DFT results

When the (001) surface of rutile TiO2 in P42/mnm (7.4 Å film) is calculated with DFT-PBE, the E_vac − E_VBM is 5.69 eV. Experiment gives the (001) surface of TiO2 (P42/mnm) a surface ionisation energy of 7.36 eV (single crystal, (001) face, photoelectron spectroscopy).
When a sheet of SnGeSeTe (+0.8% uniaxial strain in its plane, at right angles to a shortest lattice vector) is calculated with PBE+D3(BJ) (remark: doubtful), the E_vac − E_VBM is 4.29 eV.
When a (010)-oriented PbLiOI surface in C2/m, no. 12 (6.1 Å thin film) is calculated with r2SCAN+rVV10, the E_vac − E_VBM is 5.90 eV.
We ran rev-vdW-DF2 on a sheet of alpha-SnSe in Pnma (1 layer) and found that its E_vac − E_VBM is 4.48 eV. As measured, SnSe (orthorhombic (GeS-type, Pnma)) has a surface ionisation energy of 4.92 eV ((100) face, XPS secondary cut-off).
When a (11-20)-oriented GeSi3 surface in P3m1, no. 156 (H-passivated thin film, t = 9.6 Å) is calculated with DFT-PBE, the E_vac − E_VBM is 4.64 eV.
When the (100) surface of Cd5S4Se in Imm2 (4.2 Å film) is calculated with PBEsol+D3, the E_vac − E_VBM is 5.98 eV.
When a (11-20)-oriented Cd2SSe surface in R3m, no. 160 (8.6 Å thin film) is calculated with DFT-PBEsol, the E_vac − E_VBM is 5.82 eV.
When a (11-20)-oriented hexagonal yttrium oxysulphide surface (7.5 Å thin film) is calculated with vdW-DF-cx, the E_vac − E_VBM is 4.32 eV.